{"compound": "PtPdSn4 intermetallic", "space_group": "P4/mmm, #123", "method": "hybrid DFT (HSE06)", "remark": "without LO-TO splitting", "maximum zone-center phonon frequency (no LO-TO splitting) [cm⁻¹]": 169}
{"compound": "CuZn3Te4 (copper zinc telluride)", "space_group": "P-43m, #215", "system": "ε_biax = +2% in the (110) plane, all other strains zero", "method": "DFT (PBEsol)", "remark": "without LO-TO splitting", "maximum zone-center phonon frequency (no LO-TO splitting) [cm⁻¹]": 175}
{"compound": "VMoB2 (vanadium molybdenum boride)", "space_group": "Amm2, #38", "method": "SevenNet-0 (machine-learned potential)", "remark": "without LO-TO splitting", "maximum zone-center phonon frequency (no LO-TO splitting) [cm⁻¹]": 606}
{"compound": "Ti6CN5", "space_group": "P-31m, #162", "method": "PET-MAD-S 1.6 (machine-learned potential)", "remark": "without LO-TO splitting", "maximum zone-center phonon frequency (no LO-TO splitting) [cm⁻¹]": 723}
{"compound": "Ni3Cu2Ga intermetallic", "space_group": "Cmmm, #65", "method": "MACE-MPA-0 (machine-learned potential)", "remark": "without LO-TO splitting", "maximum zone-center phonon frequency (no LO-TO splitting) [cm⁻¹]": 246}
{"compound": "P2SeO7", "space_group": "Pa-3", "method": "DFT (r2SCAN)", "remark": "has imaginary modes; without LO-TO splitting", "maximum zone-center phonon frequency (no LO-TO splitting) [cm⁻¹]": 1230}
{"compound": "SrClBr", "space_group": "R-3m", "method": "DFT (r2SCAN)", "remark": "without LO-TO splitting", "maximum zone-center phonon frequency (no LO-TO splitting) [cm⁻¹]": 176}
{"compound": "Ag2MnSnTe4 (silver manganese tin telluride)", "space_group": "I-42m, #121", "method": "r2SCAN+rVV10", "remark": "without LO-TO splitting", "maximum zone-center phonon frequency (no LO-TO splitting) [cm⁻¹]": 195}
{"compound": "Hf2Nb2Zn", "space_group": "I4/mmm", "method": "PET-OMAD-S (machine-learned potential)", "remark": "without LO-TO splitting", "maximum zone-center phonon frequency (no LO-TO splitting) [cm⁻¹]": 204}
{"compound": "Ag2PbSeTe2", "space_group": "Cmc21", "method": "PET-OMat-S (machine-learned potential)", "remark": "without LO-TO splitting", "maximum zone-center phonon frequency (no LO-TO splitting) [cm⁻¹]": 143}
{"compound": "ZrN", "space_group": "P-62m", "system": "-1.2% biaxial strain in the (0001) plane", "method": "hybrid DFT (HSE06)", "remark": "without LO-TO splitting", "maximum zone-center phonon frequency (no LO-TO splitting) [cm⁻¹]": 736}
{"compound": "chalcostibite CuSbS2", "space_group": "Pnma", "system": "-1% uniaxial strain along [001]", "method": "DFT (PBEsol)", "remark": "without LO-TO splitting", "maximum zone-center phonon frequency (no LO-TO splitting) [cm⁻¹]": 344, "lab value": "CuSbS2 (orthorhombic chalcostibite, Pnma): highest zone-centre phonon = 332 cm⁻¹ (film, Raman spectroscopy)"}
{"compound": "K2PdH4 (potassium palladium hydride)", "space_group": "I4/mmm, #139", "method": "DFT (r2SCAN)", "remark": "without LO-TO splitting", "maximum zone-center phonon frequency (no LO-TO splitting) [cm⁻¹]": 1876}
{"compound": "Sb2Se2Te", "space_group": "R-3m, #166", "system": "-3% strain along [11-20], no Poisson relaxation", "method": "rVV10", "remark": "without LO-TO splitting", "maximum zone-center phonon frequency (no LO-TO splitting) [cm⁻¹]": 185}
{"compound": "TaAg2Ga3 intermetallic", "space_group": "P4mm, #99", "method": "hybrid DFT (HSE06)", "remark": "without LO-TO splitting", "maximum zone-center phonon frequency (no LO-TO splitting) [cm⁻¹]": 201}
{"compound": "SnCr2TeO8", "space_group": "Cmmm, #65", "method": "r2SCAN+U", "remark": "without LO-TO splitting", "maximum zone-center phonon frequency (no LO-TO splitting) [cm⁻¹]": 777}
{"compound": "Zn2Mg2Se3Te", "space_group": "P3m1, #156", "method": "DFT (PBEsol)", "remark": "without LO-TO splitting", "maximum zone-center phonon frequency (no LO-TO splitting) [cm⁻¹]": 330}
{"compound": "Hf8CuRuRh2 intermetallic", "space_group": "I4/mmm, #139", "method": "PET-MAD-S 1.6 (machine-learned potential)", "remark": "without LO-TO splitting", "maximum zone-center phonon frequency (no LO-TO splitting) [cm⁻¹]": 168}
{"compound": "In2YTe2S2", "space_group": "Cm, #8", "method": "PET-OMAD-S (machine-learned potential)", "remark": "without LO-TO splitting", "maximum zone-center phonon frequency (no LO-TO splitting) [cm⁻¹]": 237}
{"compound": "Bi2MoO6 (bismuth molybdenum oxide)", "space_group": "Aea2, #41", "method": "hybrid DFT (HSE06)", "remark": "without LO-TO splitting", "maximum zone-center phonon frequency (no LO-TO splitting) [cm⁻¹]": 983, "lab value": "Bi2MoO6 (gamma, Pca21): highest zone-centre phonon = 853 cm⁻¹ (powder, Raman)"}
{"compound": "NbSbP2O10", "space_group": "P4mm", "system": "+1.6% biaxial strain in the (001) plane, other dimensions held", "method": "DFT (PBEsol)", "remark": "without LO-TO splitting", "maximum zone-center phonon frequency (no LO-TO splitting) [cm⁻¹]": 1102}
{"compound": "AuAgIn4 intermetallic", "space_group": "P4/mmm, #123", "method": "DFT (r2SCAN)", "remark": "without LO-TO splitting", "maximum zone-center phonon frequency (no LO-TO splitting) [cm⁻¹]": 147}
{"compound": "orthoferrite EuFeO3", "space_group": "Pnma", "method": "PBEsol+U", "remark": "without LO-TO splitting", "maximum zone-center phonon frequency (no LO-TO splitting) [cm⁻¹]": 624, "lab value": "highest zone-centre phonon = 638.1 cm⁻¹ (powder, 80 K, Raman)"}
{"compound": "NbTlOBr4", "space_group": "C2, #5", "system": "3 GPa", "method": "rVV10", "remark": "without LO-TO splitting", "maximum zone-center phonon frequency (no LO-TO splitting) [cm⁻¹]": 608}